Crystal & Space group & Case & measured & Functional & Remark & Result \\
\hline
Se6 Sn1 Ta1 Ti1 & P3m1, no. 156 & -2% biaxial strain in the (10-10) plane & - & r²SCAN+D3(BJ) & - & unit-cell edge length c 18.13 Å; theoretical density 6.693 g/cm^3; average nearest-neighbor distance ⟨d$_{NN}$⟩ 2.600 Å; shortest Ta–neighbor distance in the first coordination shell 2.605 Å; maximum first-shell bond length around tantalum 2.621 Å; lattice strain Δd/d$_{0}$ of the (10$\bar{1}$0) planes 0.754 % \\
C$_{18}$H$_{10}$Cl$_{2}$N$_{2}$ & P2$_{1}$/c, no. 14 & - & a = 14.73, b = 5.803, c = 7.654 Å (single crystal, 113 K, single-crystal X-ray diffraction, on the paper's own axes) & HSE06+D3 & doubtful: two programs disagree under rVV10 & unit-cell edge length c 7.948 Å \\
MgSe & P42/mnm & +0.8% biaxial strain in the (100) plane & unstrained MgSe (rock salt, Fm-3m): density = 4.21 g/cm³ & r2SCAN & - & unit-cell edge length c 4.305 Å; theoretical density 3.128 g/cm^3; average nearest-neighbor distance ⟨d$_{NN}$⟩ 2.560 Å; shortest Se–neighbor distance in the first coordination shell 2.560 Å; maximum first-shell bond length around selenium 2.595 Å \\
Hf1 O6 Pb2 Ti1 & R3, no. 146 & - & - & r2SCAN & doubtful: two programs disagree under PBEsol & unit-cell edge length c 20.53 Å \\
Mg2Hg2SSe3 & P3m1 & -1% biaxial strain in the (10-10) plane & - & HSE06 & - & unit-cell edge length c 13.64 Å; theoretical density 5.576 g/cm^3; average nearest-neighbor distance ⟨d$_{NN}$⟩ 2.557 Å; shortest S–neighbor distance in the first coordination shell 2.449 Å; maximum first-shell bond length around sulfur 2.581 Å; lattice strain Δd/d$_{0}$ of the (10$\bar{1}$0) planes 1.053 % \\
F3 K3 O3 Te1 & R3, no. 146 & - & - & r2SCAN & doubtful: two programs disagree under PBEsol & unit-cell edge length c 15.06 Å \\